First-principles data

At the r²SCAN+rVV10 level, Im-3m Ta(110) on Pnma Co2Si(101) shows a work of interfacial separation of 5.68 J m-2, a shortest film–substrate distance of 2.31 Å and a ΔΦ (Ta relative to Co2Si) of -0.06 eV. According to r²SCAN+rVV10, MnSbS3 (Pnma, #62) has a theoretical energy band gap of 0.00 eV. At the r²SCAN with HSE06 band edges level, a vacancy on the N sublattice in GaAl3N4 (Cm, #8) (Wyckoff position 2a (0.44, 0, 0.76)) shows a number of unpaired electrons per defect of charge +3 of 0.00, a number of unpaired electrons per defect of charge +2 of 1, a number of unpaired electrons per defect of charge +1 of 0.00, a number of unpaired electrons per defect of charge 0 of 1 and a number of unpaired electrons per defect of charge -1 of 0.00. At the r2SCAN level, a Rh8Zn5B4(130) slab (Cmmm, #65) (Zn-terminated, with B beneath) shows an electron work function of 4.64 eV. At the r²SCAN+rVV10 level, amorphous In77Si17Ge6 oxide (remark: a learned potential made the glass) shows an isochoric specific heat capacity from harmonic phonons at 500 K of 0.467 J g⁻¹ K⁻¹ and an isochoric specific heat capacity from harmonic phonons at 600 K of 0.484 J g⁻¹ K⁻¹. According to r2SCAN, PdZn2In (P6_3/mmc, #194) has an average imaginary part of the interband relative permittivity (800–2500 nm) of 13. At the HSE06 with r²SCAN's spin-orbit shift level, a vertical CdCl2/WSe2 heterostructure of monolayers shows a theoretical band gap of WSe2 of 1.72 eV and a theoretical band gap of CdCl2 of 5.39 eV. At the r²SCAN+rVV10 level, HgInSeBr (P3m1, #156) shows an electron density-of-states effective mass of 0.17 m_0, a N_C (300 K) of 1.8e+18 cm⁻³, an energy of the next conduction band above the lowest one of 2.28 eV, an effective mass (holes) of 0.55 m_0, a hole DOS mass m_dh of 2.1 m_0 and a N_V (300 K) of 7.8e+19 cm⁻³. At the r2SCAN level, LiY5Mo2O12 (Cm, #8) shows a mean local plus induced spin moment per Mo atom of 1.21 μB. At the HSE06 level, a Cu2InAlTe4(110) slab (I-4, #82) (CuInTe2-terminated, with Te beneath, from the bulk band edges) shows a surface ionization potential (IP) of 5.26 eV. At the r2SCAN level, La5Mg4Ag (P4/mmm) shows a Fermi-level DOS projected onto La 5d orbitals (per eV per La atom) of 1.21, a Fermi-level DOS projected onto La 4f orbitals (per eV per La atom) of 0.11 and a Fermi-level DOS projected onto Ag 4d orbitals (per eV per Ag atom) of 0.058. At the r²SCAN+rVV10 level, Ca3GeCl3 (Pm-3m, #221) shows a plasma frequency along the a axis of 2.45 eV, an intraband plasma frequency for b-axis polarisation of 2.45 eV, an unscreened plasma frequency along c of 2.45 eV and an intraband plasma frequency maximised over crystal directions of 2.45 eV. According to r²SCAN+D3(BJ), C2H4N4 (Cc) has an average volume per atom of 9.3 Å³ per atom. In the lab, it shows a volume of 10.35 Å³/atom (296 K, diffraction). According to optB88-vdW, La4S2TeSeH4 (C2/m) (+0.8% biaxial strain in the (001) plane) has a theoretical direct band gap of 2.090 eV. According to r2SCAN, La5PdAg2 (Pbam, #55) has a colour parameter L* of 82, a redness (a*) of 0.00, a color parameter b* of 12 and a chroma in the CIE L*a*b* colour space of 12. At the r2SCAN level, La2IrCu (P4/mmm, #123) shows a reflectivity at 450 nm of 52 %, a reflectivity at 550 nm of 56 %, a reflectivity at 633 nm of 49 % and a reflectivity at 650 nm of 47 %.